When HgMgSe₂ (No. 160) is calculated with PET-OMAD-S (machine-learned potential) (remark: without LO-TO splitting), the top optical phonon is 266 cm⁻¹.
We ran GGA-PBE on 2H-carborundum (No. 186) (at 3 GPa) (remark: without LO-TO splitting) and found that its top optical phonon is 829 cm⁻¹. Experiment gives SiC (3-layer polytype, F-43m) at ambient pressure a highest zone-centre phonon of 795 cm⁻¹ (Raman).
We ran GGA-PBEsol on Pt₂Sc (No. 227) (remark: without LO-TO splitting) and found that its top optical phonon is 269 cm⁻¹.
When CdMgGeSe₄ (No. 62) is calculated with r²SCAN (remark: without LO-TO splitting), the top optical phonon is 309 cm⁻¹.
When CsCl-type PdCa (No. 221) is calculated with GGA-PBEsol (remark: without LO-TO splitting), the top optical phonon is 163 cm⁻¹.
We ran GGA-PBEsol on Mo₃HfN₄ (No. 187) (remark: without LO-TO splitting) and found that its top optical phonon is 637 cm⁻¹.
We ran GGA-PBEsol on MoNbTaC₂ (No. 160) (remark: without LO-TO splitting) and found that its top optical phonon is 642 cm⁻¹.
We ran GFN1-xTB (tight binding) on zinc-blende beryllium selenide (No. 216) (remark: without LO-TO splitting) and found that its top optical phonon is 553 cm⁻¹. Measurements on BeSe (F-43m) find a highest zone-centre phonon of 501 cm⁻¹ (film, Raman scattering).
We ran r2SCAN+rVV10 on Tl2Pb(SeO4)2 (R-3m) (remark: without LO-TO splitting) and found that its top optical phonon is 866 cm⁻¹.
We ran GGA-PBE on ZnCd₂Se₃ (No. 119) (remark: without LO-TO splitting) and found that its top optical phonon is 199 cm⁻¹.
We ran r2SCAN+rVV10 on BaIBr (barium bromide iodide) (No. 62) (remark: without LO-TO splitting) and found that its top optical phonon is 127 cm⁻¹.
When NaCl (common salt) (+1.5% biaxial strain in the (001) plane, other dimensions held) is calculated with LDA (remark: without LO-TO splitting), the top optical phonon is 198 cm⁻¹. Experimentally, NaCl (Fm-3m) has a highest zone-centre phonon of 164 cm⁻¹ (film, far-infrared transmission).
We ran r²SCAN on NiWMoAl (F-43m) (remark: without LO-TO splitting) and found that its top optical phonon is 309 cm⁻¹.
When ZrPdRa₂O₆ (No. 225) is calculated with r²SCAN (remark: without LO-TO splitting), the top optical phonon is 700 cm⁻¹.
When cubic barium difluoride (No. 225) is calculated with GGA-PBEsol (remark: without LO-TO splitting), the top optical phonon is 245 cm⁻¹. When it is measured, the highest zone-centre phonon is 240.9 cm⁻¹ (fluorite, single crystal, 300 K, Raman spectroscopy).
When LiGaSe₂ (lithium gallium diselenide) (No. 160) is calculated with GGA-PBE (remark: without LO-TO splitting), the top optical phonon is 404 cm⁻¹.
When NbLuN₂ (No. 194) is calculated with r²SCAN (remark: without LO-TO splitting), the top optical phonon is 673 cm⁻¹.
We ran GGA-PBEsol on scheelite-type PbWO4 (I41/a) (remark: without LO-TO splitting) and found that its top optical phonon is 895 cm⁻¹. Experimentally, it has a highest zone-centre phonon of 906 cm⁻¹ (scheelite, 300 K, Raman scattering).
When Sb2GaP2As (I-4m2) is calculated with PET-OMAD-S (machine-learned potential) (remark: without LO-TO splitting), the top optical phonon is 332 cm⁻¹.
We ran GGA-PBEsol on SrSn2Sb2 (P-3m1) (remark: without LO-TO splitting) and found that its top optical phonon is 128 cm⁻¹.
When defect chalcopyrite HgIn2Te4 (I-4) is calculated with r2SCAN+rVV10 (remark: without LO-TO splitting), the top optical phonon is 178 cm⁻¹.
We ran PET-OMat-S (machine-learned potential) on fluorite-type SrCl2 (Fm-3m) (+1% biaxial strain in the (001) plane) (remark: without LO-TO splitting) and found that its top optical phonon is 172 cm⁻¹.
We ran PET-OMAD-S (machine-learned potential) on NbWSi4 (P4/mmm) (remark: without LO-TO splitting) and found that its top optical phonon is 396 cm⁻¹.
When CdTe (cadmium(II) telluride) (+3% biaxial strain in the (001) plane, other dimensions held) is calculated with Stillinger-Weber (force field) (remark: without LO-TO splitting), the top optical phonon is 163 cm⁻¹. When unstrained CdTe (F-43m) is measured, the highest zone-centre phonon is 141 cm⁻¹ (Raman scattering).
We ran LDA on B1 scandium monoarsenide (at 15 GPa) (remark: without LO-TO splitting) and found that its top optical phonon is 318 cm⁻¹.
When Ga₂PAs (No. 115) is calculated with PET-OMAD-S (machine-learned potential) (remark: without LO-TO splitting), the top optical phonon is 351 cm⁻¹.
We ran r²SCAN on fluorite-type platinum dialuminide (at 3 GPa) (remark: without LO-TO splitting) and found that its top optical phonon is 309 cm⁻¹.
We ran GFN1-xTB (tight binding) on cubic BAs (F-43m) (+3.6% uniaxial strain along [111], other dimensions held) (remark: without LO-TO splitting) and found that its top optical phonon is 684 cm⁻¹. Experimentally, unstrained BAs (zinc blende, F-43m) has a highest zone-centre phonon of 698 cm⁻¹ (single crystal, 294 K, Raman spectroscopy).
When NbTiMo2 (Fm-3m) is calculated with PET-MAD-S 1.6 (machine-learned potential) (remark: without LO-TO splitting), the top optical phonon is 247 cm⁻¹.
We ran GGA-PBEsol on rock-salt NaBr (Fm-3m) (+1% biaxial strain in the (111) plane) (remark: without LO-TO splitting) and found that its top optical phonon is 135 cm⁻¹. Experimentally, NaBr (Fm-3m) has a highest zone-centre phonon of 135 cm⁻¹ (film, far-infrared transmission).
We ran GGA-PBEsol on AuIn2 (Fm-3m) (+3% biaxial strain in the (111) plane, other dimensions held) (remark: without LO-TO splitting) and found that its top optical phonon is 110 cm⁻¹.
When ceria (CeO2) (Fm-3m) (-1% biaxial strain in the (001) plane) is calculated with r²SCAN (remark: without LO-TO splitting), the top optical phonon is 452 cm⁻¹. Experiment gives unstrained CeO2 (cubic fluorite, Fm-3m) a highest zone-centre phonon of 464 cm⁻¹ (ceramic, 300 K, Raman scattering).